Calculated properties

When A15 SnZr3 is calculated with r2SCAN meta-GGA, the magnetic polarization J is 0.13 T and the spin polarisation P(EF) is 17 %.
When Cr2Te3 (R-3) is calculated with r2SCAN+rVV10, the magnetic polarization J is 0.56 T and the spin polarisation P(EF) is 77 %. Measurements on CrTe1.5 (alloy, P-31c) find a saturation moment per atom of 0.72 μB (5 K, magnetisation isotherm).
When Cu4Pt7Pd (P-3m1) is calculated with r2SCAN meta-GGA, the magnetic polarization J is 0.041 T and the spin polarisation P(EF) is -9 %.
We ran r2SCAN meta-GGA on Cu3FeZr4 (P4/mmm) and found that its magnetic polarization J is 0.10 T and its spin polarisation P(EF) is 3 %.